Simulation summary

## Al4GaBSb6 [P3m1]
DFT-PBEsol results
mean atomic volume: 27 Å^3/atom

## β-cristobalite-type germanium dioxide [I-42d], +3% equibiaxial strain in (001)
DFT-PBEsol results
remark: doubtful: two programs disagree under PBEsol
lattice contribution to the c-axis thermal conductivity at 300 K: 6.223 W/m-K
isotopically pure lattice thermal conductivity κ_pure at 300 K, averaged over x, y and z: 9.558 W/m-K
expt.: GeO2 (P42/mnm): thermal conductivity = 52.9 W/(m K) (film, 1100 nm, along c, 300 K, time-domain thermoreflectance)

## jeppeite (K2Ti6O13) [C2/m]
DFT-r2SCAN results
phonon contribution to the Helmholtz free energy (T = 50 K): 69 meV/atom
phonon contribution to the Helmholtz free energy (T = 100 K): 68 meV/atom
phonon contribution to the Helmholtz free energy (T = 200 K): 60 meV/atom
phonon contribution to the Helmholtz free energy (T = 298 K): 44 meV/atom
phonon contribution to the Helmholtz free energy (T = 600 K): -38 meV/atom
phonon contribution to the Helmholtz free energy (T = 1000 K): -203 meV/atom

## VAsO4F [P2/c]
r2SCAN+U+rVV10 results
remark: the magnetic order is undecided
magnetic moment per atom: 0.1 μ_B/atom

## chalcopyrite zinc germanium nitride
DFT-r2SCAN results
static ε_r: 10

## SeO2(100) [P42/mbc] covered by RbTbSe2(0001) [R-3m]
r2SCAN+rVV10 with HSE06 band edges results
remark: 4f levels left out
valence-band edge of RbTbSe2 above that of SeO2: 2.58 eV
conduction-band edge of RbTbSe2 above that of SeO2: 0.10 eV

## wolframite-type scandium tantalate, O vacancy hopping, ion charge: -2, path: the easiest that leads in all three directions
r2SCAN on a learned potential's paths results
activation energy for migration in all three dimensions: 1.81 eV

## IrMn2Ba3O9 [R-3m]
r2SCAN+U results
theoretical band-gap energy: 0.2 eV

## In2Tl2SeS3 [Fmm2], (100) face
r2SCAN+rVV10 results
surface energy: 0.3 J m⁻²

## TcSr2O4 [I4/mmm]
DFT-r2SCAN results
critical temperature for antiferromagnetic order: 465 K
magnetic transition temperature (MFA): 1060 K
paramagnetic Curie temperature θ_p: -995 K
magnon bandwidth: 216 meV
fastest spin-wave speed: 93 km/s

## VNa3O3S [R3c], evaluated at temperature T = 300 K
DFT-r2SCAN results
frequency at which the normalised accumulated lattice thermal conductivity reaches 50%: 49 cm-1
frequency at which the normalised accumulated lattice thermal conductivity reaches 90%: 188 cm-1

## MgZr2 [R-3m]
DFT-PBEsol results
DOS within ~0.4 eV of E_F: 0.914 states/eV per atom

## Ag3(PO4)2 [P21/c]
r2SCAN shifted to the HSE06 gap results
theoretical offset of the absorption onset above the band gap: 0.04 eV
E_onset (direct absorption, α = 10/μm): 1.60 eV
absorption coefficient at 589 nm from direct transitions: 54 per μm
limiting efficiency of a 0.5-micrometre-thick solar cell based on the direct absorption spectrum: 29.8 %

## Rh5Zr2Sb [Pbam]
DFT-r2SCAN results
solar absorptance at zero transmittance: 44 %
T_lum (film thickness 10 nm): 15 %
spectral width of the hyperbolic regime: 0.00 eV
average interband ε₂ between 800 and 2500 nm: 35

## Sn2Bi2Te5 [P-3m1]
r2SCAN+SOC results
remark: The undoped crystal's own electrons and holes change the coefficient by 10 μV/K or more up to 10¹⁹ per cm³ at 300 K, up to 10²⁰ at 600 K and up to 10²⁰ at 900 K, and the second set's often at heavier doping and lower temperature too. Those values hang on the overlap, and on giving electrons and holes the same relaxation time. r2SCAN can close a real gap. HSE06 gives these bands no gap
undoped Seebeck coefficient at 300 K in the density-of-states scattering model: -12 uV/K
undoped Seebeck coefficient at 600 K in the density-of-states scattering model: -50 uV/K
undoped Seebeck coefficient at 900 K in the density-of-states scattering model: -41 uV/K

## Al3Fe2Si [Fd-3m]
r2SCAN with spin-orbit coupling in second variation results
orbital contribution μ_L to the moment of the most magnetic atom in r²SCAN: 0.022 μ_B

## NaNpBr5 [C2/c]
r2SCAN+rVV10 results
separation of the two highest valence bands in the VBM spin channel: 0.21 eV

## MnSb(10-11) [P63/mmc]/BaH2(001) [Pnma]
r2SCAN+rVV10 results
remark: this method failed a lab check: work of separation
work of separation (WoS): 1.37 J m⁻²

## YSb3Se6 [P21/m]
diffusion Monte Carlo on cohesion (with LDA's fixed nodes) results
E_coh (DMC): 3.383 eV per atom

## C10H12Cl2O4 [P21/c]
DFT-HSE06 results
theoretical E_g^dir: 3.52 eV
theoretical fundamental gap including spin–orbit effects: 3.52 eV

## SnCu2Te3 [Fdd2]
r2SCAN+rVV10 results
tin electric field gradient (V_zz): -8.71 ×10²¹ V/m²
EFG asymmetry parameter η at the Sn site: 0.73

## LaTaSn [P4/nmm]
DFT-r2SCAN results
lanthanum electric field gradient (V_zz): -2.36 ×10²¹ V/m²
EFG asymmetry parameter η at the La site: 0.00
absolute value of the nuclear quadrupole coupling constant of lanthanum: 11.7 MHz
maximum lanthanum nuclear quadrupole resonance (NQR) frequency: 2.51 MHz
tantalum electric field gradient (V_zz): 6.71 ×10²¹ V/m²
EFG asymmetry parameter η at the Ta site: 0.00

## ordered MgSe0.5S0.5 [R-3m], neutral vacancy on the Se sublattice (V_Se), Se-rich chemical potentials
DFT-r2SCAN results
defect formation energy (no ionic relaxation): 4.54 eV
ΔM_net: 0.0 μ_B

## AuCs4Br7 [C2/m]
r2SCAN+rVV10 results
closest Au–Br contact distance: 2.44 Å
nearest-neighbour Br–Br distance: 2.78 Å
closest Cs–Br contact distance: 3.48 Å

## LiTa3B8 [P6/mmm]
DFT-r2SCAN results
theoretical band-gap energy: 0.0 eV

## Ni2Ca6Sr [Immm]
DFT-r2SCAN results
mean Sr Bader volume: 48.2 Å^3
mean Ca Bader volume: 25.6 Å^3
mean Ni Bader volume: 50.3 Å^3

## MgPuI4 [P2/m]
r2SCAN+rVV10 results
spontaneous magnetization: 0.31 T
spin polarization at the Fermi level: 100 %

## magnesium hexafluorotitanate [R-3]
DFT-r2SCAN results
closest Ti–F contact distance: 1.87 Å
closest Mg–F contact distance: 1.98 Å

## Ba6Se3SBr2 [C2/m]
r2SCAN+rVV10 results
sulfur electric field gradient (V_zz): -0.74 ×10²¹ V/m²
EFG asymmetry parameter η at the S site: 0.00
absolute value of the nuclear quadrupole coupling constant of sulfur: 1.25 MHz
maximum sulfur nuclear quadrupole resonance (NQR) frequency: 0.624 MHz
bromine electric field gradient (V_zz): -1.41 ×10²¹ V/m²
EFG asymmetry parameter η at the Br site: 0.06

## GeAs2Te4 [R-3m]
DFT-HSE06 results
theoretical band-gap energy: 0.5 eV

## aluminum tetraoxycarbide [Cmc21], B substitutional on C (B_C), under the most favorable growth conditions for the defect
r2SCAN with HSE06 band edges results
remark: further charges may be stable
formation energy (E_F = E_g/2): 2.85 eV

## AlV4C2P [P-6m2]
DFT-r2SCAN results
theoretical band-gap energy: 0.0 eV